Computed values

## C12H21ClO3Sn2 (space group P-1)
r2SCAN+rVV10 shifted to the HSE06 gap results
refractive index at 589 nm in a direction 40° from the a axis: 1.67
refractive index (589 nm, 21° from c): 1.70
principal refractive index at 589 nm (41° from b): 1.72

## C7H6Cl2N2O (space group P21/c)
r2SCAN+SOC results
r2SCAN+SOC band gap: 4.17 eV

## Sr₂Cu₆Zn₃ (space group R3̄c)
DFT (r2SCAN) results
L*: 86
CIELAB a*: -2
colour coordinate b*: 7
chroma C*: 7

## BiFeMoSbO₇ (space group Cc)
hybrid DFT (HSE06) results
computed bandgap: 1.61 eV

## K7BaY2B15O30 (space group R32), Be on B's site, site 9d at 0.75 0 0
r2SCAN with HSE06 band edges results
remark: further charges may be stable
unpaired-electron count n_unp at a net charge of 0: 1
unpaired-electron count n_unp at a net charge of -1: 0.00

## TaVGa (space group Imma)
DFT (r2SCAN) results
unit-cell parameter a: 4.945 angstrom
b-axis length: 5.049 angstrom
lattice parameter c: 7.255 angstrom
theoretical density: 11.06 g/cc
avg. NN distance r_NN: 2.639 angstrom

## FrYTe₂ (space group R3̄m)
r2SCAN shifted to the HSE06 gap+SOC results
computed onset energy in excess of the band gap E_g: 0.74 eV
direct optical absorption onset E_onset at 10 μm⁻¹: 2.60 eV
589 nm absorption coefficient due to k-conserving transitions: 0.00 per μm
limiting efficiency of a 0.5-micrometre-thick solar cell based on the direct absorption spectrum: 10.2 %

## LiBeP (space group F-43m)
the study of doping limits (r2SCAN, against HSE06's band edges) results
CBM energy minus n-type Fermi-level pinning energy: 0.48 eV
p-type dopability limit above the valence band edge: 0.20 eV

## Ba₂Pt₃AgSi₄ (space group P4̄m2)
DFT (r2SCAN) results
EFG V_zz (Ba): 3.46 ×10²¹ V/m²
asymmetry parameter of the electric field gradient at Ba: 0.64
magnitude of e²qQ/h at the Ba site: 19.8 MHz
maximum barium nuclear quadrupole resonance (NQR) frequency: 10.5 MHz
EFG V_zz (Ag): 4.45 ×10²¹ V/m²
asymmetry parameter of the electric field gradient at Ag: 0.00

## MgHgZn₂S₄ (space group I4̄2m), H at an interstitial site (Hᵢ), in the growth that favours it most
r2SCAN with HSE06 band edges results
remark: further charges may be stable
E_form at the VBM (q = +1): -0.07 eV
E_form at the VBM (q = -1): 4.41 eV

## Pd₅ZnSb (space group P4/mmm)
DFT (r2SCAN) results
450 nm reflectance: 59 %
550 nm reflectance: 64 %
633 nm reflectance: 64 %
650 nm reflectance: 63 %

## Mg2PtSi (space group P63/mmc)
DFT (r2SCAN) results
450 nm reflectance: 45 %
550 nm reflectance: 49 %
633 nm reflectance: 48 %
650 nm reflectance: 47 %

## AgSbSn (space group I4mm)
WC results
DOS near E_F (about ±0.2 eV): 0.482 states/eV per atom

## Ba3CaSb2O9 (space group P-3m1)
DFT (r2SCAN) results
shear modulus: 81.7 GPa
elastic modulus: 202 GPa
Poisson's ratio: 0.24
theoretical density: 6.37 g/cc
hydrostatic bulk modulus: 127 GPa
universal elastic anisotropy index: 0.02

## Mg2In9Bi (space group P4/mmm)
DFT (r2SCAN) results
450 nm reflectance: 89 %
550 nm reflectance: 89 %
633 nm reflectance: 88 %
650 nm reflectance: 88 %

## Zn₅Te₄S (space group Imm2), F substituting for S (F(S))
r2SCAN+rVV10 with HSE06 band edges results
zero-phonon line energy E_ZPL for capture of an electron by the defect with charge 0: 1.34 eV
E_rel (e⁻ capture at q = 0): 0.95 eV
mean energy of the phonons coupled to electron capture by a center of charge 0: 15 meV
lower bound on the HR factor for electron capture at charge 0: 65.2
classical nonradiative multiphonon (NMP) barrier for electron capture in charge state 0: 0.04 eV

## brucite Mg(OH)₂
r2SCANh results
C33: 63.7 GPa
C44: 27.9 GPa
C66: 62.5 GPa
experimental value: C33 46.3 GPa (brucite, trigonal, single crystal, 300 K, Brillouin scattering), C44 21.7 GPa (brucite, trigonal, single crystal, 300 K, Brillouin scattering)

## Cu₃GaGe (space group Pmmn)
DFT (r2SCAN) results
Ge 4s PDOS per atom integrated over occupied states: 1.6
occupied Ge 4s band center relative to the Fermi level: -8.62 eV
Ge 4p PDOS per atom integrated over occupied states: 3.0
occupied Ge 4p band center relative to the Fermi level: -3.70 eV

## Ti₂Nb₂Co (space group I4/mmm)
DFT (r2SCAN) results
volume-normalized absorption cross section of a small nanosphere in water (400–700 nm): 12 μm²/μm³
volume-normalized absorption cross section of a small nanosphere in water (700–1350 nm): 3.6 μm²/μm³

## Pd₄Pt (space group Fmmm)
EAM (force field) results
max. Γ phonon freq. (computed cell): 212.1 cm⁻¹

## K₃CdH₅ (space group I4/mcm)
MACE-MPA-0 (machine-learned potential) results
C44: 13.52 GPa
VRH Poisson's ratio: 0.290
polycrystalline longitudinal elastic wave velocity v_l: 4.149 km/s
transverse acoustic velocity v_T in polycrystalline form: 2.257 km/s
Debye temperature from elastic wave velocities: 279.2 K

## NiS (space group P6₃/m)
DFT (r2SCAN) results
second-order elastic constant C11: 119 GPa
second-order elastic constant C12: 55.4 GPa
second-order elastic constant C13: 76.2 GPa
second-order elastic constant C33: 155 GPa
second-order elastic constant C44: 23.6 GPa

## Pt₂PdIn (space group P4/mmm)
DFT (r2SCAN) results
plasma energy ħω_p: 5.0 eV
RMS Fermi speed: 0.42 ×10⁶ m/s
N(E_F) for both spins: 0.87 per eV per atom
electron-phonon interaction constant λ_el-ph: 0.39
electron–phonon transport coupling constant λ_tr: 0.41
λ_tr-weighted median phonon energy: 10 meV

## rock salt YTe (space group Fm3̄m)
r2SCAN+rVV10 results
imaginary part of the interband dielectric function at 0.5 eV: 3.6
imaginary part of the interband dielectric function at 0.75 eV: 2.0
imaginary part of the interband dielectric function at 1 eV: 1.8
imaginary part of the interband dielectric function at 1.25 eV: 1.7
imaginary part of the interband dielectric function at 1.5 eV: 1.9
imaginary part of the interband dielectric function at 2 eV: 2.5